Calculated properties

When Pnma Ca2Si(001) on Fm-3m MgSe(100) is calculated with r²SCAN+rVV10 with HSE06 band edges, the valence offset (film less substrate) is 1.97 eV and the conduction offset (film less substrate) is 0.11 eV. When tetragonal ThRhAs in P4̄2m is calculated with PBEsol, the calculated band gap is 0.0 eV. We ran MACE-MPA-0 (machine-learned potential) on hexagonal LaAu₂In in P6₃/mmc (remark: without LO-TO splitting) and found that its highest zone-center phonon is 107 cm⁻¹. When TiPtZn in P63/mmc is calculated with r²SCAN, the unscreened plasma energy of free electrons is 3.85 eV, the least unscreened plasma energy over polarisations is 3.54 eV, the lowest plasmon is 12.59 eV, the plasmonic quality −ε1/ε2 at 633 nm is 0.18, the sunlight absorbed by an opaque piece is 37 % and the daylight through a 10 nm film is 18 %. When the (0001) face of rhombohedral Tl₂NiMn₂O₆ in R3̄ is calculated with r²SCAN, the surface energy is 0.0 J/m². We ran r²SCAN+rVV10 on monoclinic PuO₂(O₂)·4H₂O in C2/c and found that its energy above hull is 16 meV/atom, its cohesive energy is 4.04 eV/atom, its density is 4.01 g/cm³ and its formation energy with spin-orbit coupling is -1.403 eV/atom. We ran HSE06 on tetragonal Cu₂MoTe₄ in I4̄2m and found that its calculated layer band gap is 0.89 eV. When Fe on Si's site in amorphous HfSiO4 (mean over sites) is calculated with HSE06 (remark: this method failed its lab check; a learned potential made the glass), the transition level above valence band (+1/0) is 1.03 eV, the transition level below conduction band (+1/0) is 4.91 eV, the transition level above valence band (0/-1) is 1.51 eV, the transition level below conduction band (0/-1) is 4.43 eV, the transition level above valence band (-1/-2) is 4.15 eV and the transition level below conduction band (-1/-2) is 1.79 eV. When orthorhombic EuPdIn in Pnma is calculated with r²SCAN, the volume is 24 Å³ per atom. Measurements on EuPdIn (Pnma) find a volume of 23.71 Å³/atom (diffraction). When rhombohedral La₈PtSe₄S₃ in R3̄m is calculated with r²SCAN+rVV10, the elastic constant (C11) is 125 GPa, the elastic constant (C12) is 44.5 GPa, the elastic constant (C13) is 59.5 GPa, the elastic constant (C33) is 112 GPa, the elastic constant (C44) is 54.8 GPa and the elastic constant (C14) is -20.7 GPa. When triclinic LaNbSe₄ in P1̄ is calculated with r²SCAN+rVV10, the formation energy is -1.4 eV per atom. We ran r²SCAN with HSE06's shift on a-Ge₂₄Se₇₆ (remark: a learned potential made the glass; this method failed a lab check: Tauc gap, between like materials) and found that its calculated Tauc gap is 1.878 eV. We ran r²SCAN+rVV10 with HSE06 band edges on hexagonal ZnS(0001)A on a TeO₂(110) substrate and found that its valence offset (film less substrate) is -0.40 eV and its conduction offset (film less substrate) is -1.08 eV. We ran M08-SO on a neutral Ga-on-In antisite (site 1 of 4) in monoclinic In₄Ga₄Se₅Te₃ in Pm (32-atom cell) and found that its calculated widest gap near the Fermi level is 2.491 eV and its calculated gap between filled and empty levels is 2.491 eV. We ran r²SCAN+rVV10 on rhombohedral Bi₆MnSe₁₀ in R3̄m and found that its electron mass (in the ab plane) is 0.15 m_e and its electron mass (along c) is 3.3 m_e. When WMoCo8Al2 in P3m1 is calculated with EAM (force field), the volume is 13 Å³ per atom.